Crystal	Space group	Case	Method	Remark	Result	experiment
BaHg2Tl2	I4/mmm	element: Ba	PBEsol, harmonic	-	lowest zone-centre optic phonon wavenumber calculated with PBEsol (negative when imaginary) 24 1/cm; highest zone-centre vibrational frequency in PBEsol neglecting LO–TO splitting 115 1/cm; lowest phonon frequency at cell-doubling q-points (PBEsol, negative if imaginary) 16 1/cm; PBEsol frequency of the most unstable phonon mode (negative, or 0 if no mode is unstable) 0 1/cm; upper edge of the PBEsol phonon spectrum 124 1/cm; average phonon frequency (PBEsol) 60 1/cm	-
zircon-type LuPO4	I41/amd	-	PBEsol	without LO-TO splitting	highest optical phonon frequency at Γ 1041 1/cm	highest zone-centre phonon = 1069 cm⁻¹ (single crystal, polarized micro-Raman at room temperature)
Rb2UO2Cl4	C2/m	-	HSE06	-	computed electronic band gap 4.10 eV	-
Li2PrMg3Bi4	P-3m1, trigonal	-	r²SCAN	4f moments left out	total magnetic moment per atom 0.00 μB per atom	-
2H β-GaSe	-	-	r2SCAN+rVV10	-	mass per unit volume 5.02 g/cc; E_hull (compound itself excluded from the hull) -90 meV/atom; E_coh 3.54 eV atom⁻¹	density = 5.03 g/cm³ (hexagonal)
Cs6RbSbTe	P-6, hexagonal	-	PBE	-	mass per unit volume 3.12 g/cc; E_hull (compound itself excluded from the hull) 47 meV/atom; E_coh 1.60 eV atom⁻¹	-
SnI2Cl6	I4/m	-	rev-vdW-DF2	-	average volume per atom 32.3 Å³/atom	-
Na2BeF4	R3, rhombohedral	-	r2SCAN+rVV10	-	mass per unit volume 1.82 g/cc; E_hull (compound itself excluded from the hull) 126 meV/atom; E_coh 4.53 eV atom⁻¹	Na2BeF4 (Pnma): density = 2.47 g/cm³
B1 ScP	-	-	PBEsol	-	mass per unit volume 3.478 g/cc; ⟨d_NN⟩ 2.627 angstrom; length of lattice vector a 5.254 angstrom; P-site bond length averaged over the 6 nearest neighbours 2.627 angstrom	density = 3.364 g/cm³ (X-ray), a = 5.312 Å (NaCl type)
SrLa2Ti3O10	Cmcm	-	r²SCAN	-	total magnetic moment per atom 0.00 μB per atom	-
F/Si(111) at +2% strain	-	-	HSE06	-	ionization energy 6.93 eV; electron affinity 5.94 eV	-
BaMg2P2	P-3m1, trigonal	on the lattice of BaCd2P2	r2SCANh	-	computed electronic band gap 1.97 eV	-
Li3YF6	Pmn21, orthorhombic	-	r²SCAN	-	average volume per atom 10.8 Å³/atom	-
ZrNbC2	P-3m1, trigonal	-	MACE-MPA-0 (machine-learned potential)	-	incompressibility 239 GPa	-
TiPtSn	F-43m, cubic	on the lattice of TiPtGe	LDA	-	computed minimum direct band gap 1.829 eV	-
FeAl2O4	I41/amd, tetragonal	-	a test of r2SCAN+U's magnetic order (no splitting calculated)	-	HSE06-calculated average altermagnetic (AM) splitting of opposite-spin bands 0.000 eV	-
Ga2AlP2As	I-4m2	-	r²SCAN	-	hole eff. mass (directional harmonic avg.) 0.250 m0	-
TiP2S6	Fdd2	-	a learned potential, quasi-harmonic to first order, on a structure that the potential relaxed and DFT didn't	-	linear thermal expansion coefficient α_c at 300 K calculated with a machine learning interatomic potential 4.9 ×10⁻⁶ K⁻¹	-
Cs2AgPBr6	Fm-3m, cubic	-	r2SCAN+rVV10, averaged at 300 K	-	direction-averaged hole mass 0.35 m0	-
ErTl3	Pm-3m, cubic	-	PBE	4f moments left out	total magnetic moment per atom 0.00 μB per atom	-
Ti3PdC2	P63/mmc, hexagonal	-	r²SCAN	-	maximum zone-center phonon frequency without the nonanalytic correction 656 1/cm; min. optical phonon freq. 43 1/cm; root-mean-square vibrational frequency 384 1/cm	-
antifluorite Na2Se	-	+1.5% uniaxial strain along [001]	HSE06+D3(BJ)	-	computed electronic band gap 2.99 eV	-
Hg2SiO4	Fddd, orthorhombic	freestanding sheet, 1 layer	PBE+D3(BJ)	doubtful	energy of cleavage 0.70 J/m²	-
CsICl2	R-3m, rhombohedral	-	AM05	-	computed minimum direct band gap 2.475 eV	-
Fe3GaH	Pm-3m, cubic	-	PBE	-	maximum local magnetic moment 1.93 μ_B; saturation magnetisation μ_0M_s 1.45 T; modulus of the electron spin polarization P(E_F) 79 %; energy by which FM order is favored over the best competing order 132 meV per magnetic atom	-
Li4WO5	P-1, triclinic	-	a learned potential, quasi-harmonic to first order, on a structure that the potential relaxed and DFT didn't	-	MLIP-predicted CLTE at T = 300 K, averaged over the three axes 24.3 ×10⁻⁶ K⁻¹; Grüneisen parameter γ at 300 K (MLIP) 1.81; thermal pressure coefficient at 300 K from a machine-learning potential 6.27 MPa/K	-
zinc-blende BP	F-43m	-1% uniaxial strain along [110]	PBEsol	-	average volume per atom 11.5 Å³/atom	unstrained BP (F-43m): volume = 11.77 Å³/atom (diffraction)
VSeTe	P-3m1, trigonal	freestanding sheet, 4 layers	PBE+D3(BJ)	-	energy of cleavage 0.60 J/m²	-
V3AsCl3	R-3m, rhombohedral	-	r²SCAN	-	mass per unit volume 4.02 g/cc; E_coh 4.02 eV atom⁻¹	-
CaMgZr2N4	R3m	-	r²SCAN	-	formation energy per atom -1.61 eV atom⁻¹	-
BaCdTe2	Pnma	-	r2SCAN+rVV10	-	average volume per atom 36.8 Å³/atom	-
Mo4S5SeTe2	Cm, monoclinic	freestanding sheet, 1 layer	LDA	-	energy of cleavage 0.29 J/m²	-